Compound & Space group & Case & measured & Functional & Formation energy from the elements [eV per atom] \\
\hline
Heusler AlTiCo2 & Fm-3m, cubic & - & formation enthalpy = -0.57 eV/atom (powder, 298 K, high-temperature direct synthesis calorimetry) & AM05 & -0.6 \\
PtIrRh2La6 & R3, rhombohedral & - & - & DFT (r2SCAN) & -0.8 \\
BiAg2TlI6 & R3, rhombohedral & - & - & r²SCAN+rVV10 & -0.4 \\
RuCu5O4 & Pmmm, orthorhombic & - & - & DFT (r2SCAN) & -0.4 \\
NiAg9Ta2 & I4/mmm, tetragonal & I4/mmm-ordered, unlike-pair fraction 67% & - & DFT (PBEsol) & 0.5 \\
Heusler TaRu2Al & Fm-3m & - & - & DFT (r2SCAN) & -0.8 \\
InMgF5 & C2/c, monoclinic & - & - & DFT (r2SCAN) & -3.2 \\
L12 Ni3Fe & Pm-3m & - & - & hybrid DFT (HSE06) & -0.3 \\
Sc3BiTe6 & Fdd2, orthorhombic & - & - & r²SCAN+rVV10 & -1.1 \\
Ca8LaPt6 & R-3 & - & - & DFT (r2SCAN) & -0.9 \\
Cd2CaGeSi & I4mm, tetragonal & - & - & DFT (r2SCAN) & -0.2 \\
Hf3S2SeTe3 & R3, rhombohedral & - & - & BEEF-vdW & -1.2 \\
SnIrTm & P-62m, hexagonal & - & - & DFT (r2SCAN) & -0.9 \\
PdNiGe & P-62m, hexagonal & - & - & DFT (r2SCAN) & -0.3 \\
Mo2SnS3Se3 & P3m1, trigonal & - & - & rev-vdW-DF2 & -0.5 \\
Ta7Cu3O19 & P6_3/m, hexagonal & - & - & r²SCAN+rVV10 & -2.7 \\
V2Nb2MoWP6 & R3 & - & - & MACE-MPA-0 (machine-learned potential) & -0.8 \\
RbAlSi & P-6m2 & - & - & PET-MAD-S 1.6 (machine-learned potential) & -0.1 \\
monoclinic silver orthovanadate & - & - & - & r²SCAN+rVV10 & -1.3 \\
ZnSr3Ba6 & P2_1/m, monoclinic & - & - & DFT (r2SCAN) & 0.0 \\
ordered Cd0.5Hg0.5Se & I-42d, tetragonal & - & - & PET-MAD-S 1.6 (machine-learned potential) & -0.5 \\
LiGeAs & R-3m, rhombohedral & - & - & r²SCAN+rVV10 & -0.3 \\
CuPt14Co & Amm2, orthorhombic & - & - & DFT (r2SCAN) & 0.0 \\
MnZn2H5 & Imm2 & - & - & DFT (r2SCAN) & 0.0 \\